First-principles data

Pb4CaO5 (I4/m)
functional: MACE-MPA-0 (machine-learned potential)
heat of formation: -1.55 eV per atom

Zr6PtBi2 (P-62m), (10-10) surface
functional: DFT-r2SCAN
γ_surf: 1.42 J/m2

Ni2La3Si7 (Cmmm, orthorhombic)
functional: DFT-r2SCAN
average partial charge on lanthanum by Bader partitioning: 1.40 e
average partial charge on nickel by Bader partitioning: -0.70 e
average partial charge on silicon by Bader partitioning: -0.40 e

AuAl2/4H-SiC(0001) metal-semiconductor junction
functional: r2SCAN with HSE06 band edges
remark: this method failed its lab check
electron barrier height: 1.74 eV
hole barrier height: 1.40 eV

ferroelectric NbLiO3 (R3c, rhombohedral), based on the r2SCAN crystal structure
functional: r2SCAN with independent particles and G0W0's gap, at 589 nm
refraction index: 2.19
birefringence magnitude: 0.101
measured: refractive index 2.25, size of the birefringence 0.0919 (single crystal, at 600 nm)

amorphous Sn75Zn15In10 oxide
functional: r2SCAN+rVV10
remark: a learned potential made the glass
dens.: 6.590 g/cm^3
Young's modulus (Y): 124.961 GPa
average number of nearest neighbors per cation: 5.690
average nearest-neighbor bond length: 2.070 Å
formation energy per atom: -1.733 eV per atom

K3CsSe2 (P-4m2, tetragonal)
functional: DFT-PBEsol
lowest optical-branch frequency at the BZ center (negative for an imaginary mode): 52.48 cm^-1
mean electronic dielectric constant ε_∞: 3.471
average κ_L at 300 K: 0.787 W/(m K)
lattice thermal conductivity κ_⊥ (normal to c) at 300 K: 0.863 W/(m K)
c-axis component of the lattice thermal conductivity tensor at 300 K: 0.635 W/(m K)
mean phonon thermal conductivity κ_ph at 300 K, excluding phonon-isotope scattering: 0.788 W/(m K)

La2NiPt0.5Ti0.5O6 (P21/c, monoclinic), statistically disordered mixed crystal
functional: DFT-HSE06
calculated VBM–CBM gap: 3.80 eV

ScAuSn (Pnma)
functional: PET-MAD-S 1.6 (machine-learned potential)
Debye temperature Θ_D from the average sound velocity: 199.5 K

PuPb2NaO6 (R3, rhombohedral)
functional: r2SCAN+U
heat of formation: -1.87 eV per atom

Al4(PO4)3(OH)3 (C2/c)
functional: DFT-r2SCAN
average partial charge on aluminum by Bader partitioning: 2.62 e
average partial charge on hydrogen by Bader partitioning: 0.62 e
average partial charge on phosphorus by Bader partitioning: 3.94 e
average partial charge on oxygen by Bader partitioning: -1.61 e

La2FeVO6 (P-1)
functional: r2SCAN+U
bulk modulus K: 166 GPa

GaInCu2Te4 (I-42m, tetragonal), 600 K
functional: r2SCAN+rVV10
frequency ω at which the normalized cumulative κ_L of 100 nm grains reaches 50%: 42 cm^-1
frequency ω at which the normalized cumulative κ_L of 100 nm grains reaches 90%: 90 cm^-1

Zn5PtY2 (Cmcm, orthorhombic)
functional: DFT-r2SCAN
number of electrons in occupied 4d states per Y atom: 2.5
normalized first moment of the occupied Y 4d projected density of states about E_F: -2.30 eV
number of electrons in occupied 5d states per Pt atom: 9.1
normalized first moment of the occupied Pt 5d projected density of states about E_F: -3.28 eV
number of electrons in occupied 3d states per Zn atom: 10
normalized first moment of the occupied Zn 3d projected density of states about E_F: -7.47 eV

wurtzite GaP, +1.5% equibiaxial strain in (11-20)
functional: DFT-PBEsol
calculated E_g (direct): 1.252 eV
measured: GaP (wurtzite, P63mc): band gap 2.13 eV (nanostructure, 4 K)

Ta2BaO6 (P-31m, trigonal), interstitial O
functional: DFT-HSE06
remark: further charges may be stable
transition level (0/−2) above E_v: 2.83 eV
transition level (0/−2) below E_c: 3.10 eV

BiTeS (C2/m, monoclinic), n-type conduction
functional: HSE06+SOC
maximum power factor divided by relaxation time at 300 K: 33 ×10¹⁰ W/(m K² s)
maximum power factor divided by relaxation time at 600 K: 76 ×10¹⁰ W/(m K² s)
maximum power factor divided by relaxation time at 900 K: 99 ×10¹⁰ W/(m K² s)

AuCa8P5 (I-4, tetragonal)
functional: DFT-r2SCAN
DOS effective mass m_d* of the conduction band: 7.9 m0
electron effective density of states (Nc) at 300 K: 5.6e+20 cm⁻³
splitting between the lowest and second-lowest conduction bands: 0.14 eV
m_h*: 1.5 m0
density-of-states mass m_d* for holes: 3.4 m0
hole effective density of states (Nv) at 300 K: 1.6e+20 cm⁻³

Bi2GaLa7N2 (I4/mmm, tetragonal)
functional: r2SCAN+rVV10
NN La–N separation: 2.44 Å
NN La–Bi separation: 3.41 Å
NN La–Ga separation: 3.44 Å

GaAlO3 (R32)
functional: DFT-r2SCAN
specific heat capacity at 300 K: 0.603 J/(g K)

V2P3O12 (P-1, triclinic)
functional: r2SCAN+U
calculated smallest direct gap: 0.77 eV

tilasite (CaMgAsO4F)
functional: DFT-r2SCAN
remark: elastically unstable
C11: 171 GPa
C12: 57.0 GPa
C13: 44.9 GPa
C22: 221 GPa
C23: 59.7 GPa
C33: 144 GPa

NpAgLiCl6 (P-31c, trigonal), Np-237 Mossbauer data
functional: DFT-r2SCAN
Np isomer shift relative to NpAl2: -4 mm/s

PaTlK2F8 (I-4m2, tetragonal)
functional: DFT-r2SCAN
VB1–VB2 splitting: 1.61 eV